Measured properties

composition & method & cell volume [Å³] \\
\hline
ScSi7Rh3 (R-3c, hexagonal axes, 66 atoms per cell, diffraction) & experiment & 961 \\
TlSe (TlSe type, I4/mcm, Z = 8) & experiment & 453 \\
HoCoB5O10 (P21/c, Z = 4, diffraction) & experiment & 603 \\
C8H6EuNO8 (P-1, 48 atoms per cell, 93 K, diffraction) & experiment & 540 \\
TbAuCu4 (AuBe5 type, F-43m, Z = 4, 298 K, annealed at 500 C, value read from a graph, X-ray powder diffraction) & experiment & 363 \\
C6H4N3I (P21/c, Z = 4, 120 K, diffraction) & experiment & 680 \\
CaMoO4 (powellite, I41/a, 24 atoms per cell, natural mineral) & experiment & 311 \\
Np3Te4 (I-43d, 28 atoms per cell, diffraction) & experiment & 832 \\
FeF2 (P42/mnm, Z = 2, diffraction) & experiment & 73 \\
Na3MgCl(CO3)2 (northupite, Fd-3, 208 atoms per cell) & experiment & 2760 \\
Mn2O3 (Ia-3, Z = 16, diffraction) & experiment & 839 \\
ZrMo2 (Fd-3m, Z = 8, diffraction) & experiment & 436 \\
EuPd2Si2 (I4/mmm, 10 atoms per cell, 300 K, powder X-ray diffraction) & experiment & 177 \\
KIO4 (tetragonal, I41/a, Z = 4) & experiment & 416 \\
AgC2O4N7H2 (P212121, 64 atoms per cell, 173 K, diffraction) & experiment & 733 \\
Gd2Co17 (rhombohedral, R-3m, hexagonal axes, 57 atoms per cell) & experiment & 738 \\
TbGePt (Pnma, Z = 4, diffraction) & experiment & 228 \\
CsZnBP2O8 (P-1, Z = 2, diffraction) & experiment & 374 \\
ZrH6O3F4 (P-1, Z = 2, diffraction) & experiment & 262 \\
BiAu2 (Fd-3m, Z = 8) & experiment & 504 \\
TiO2 (C5 (anatase) type, I41/amd, 12 atoms per cell) & experiment & 134 \\
YbH2ClO2 (P21/m, Z = 2, 141 K, diffraction) & experiment & 137 \\
CaIn2Au (Cmcm, Z = 4, diffraction) & experiment & 373 \\
C11H8BrNO3 (P-1, Z = 2, 93 K, diffraction) & experiment & 535 \\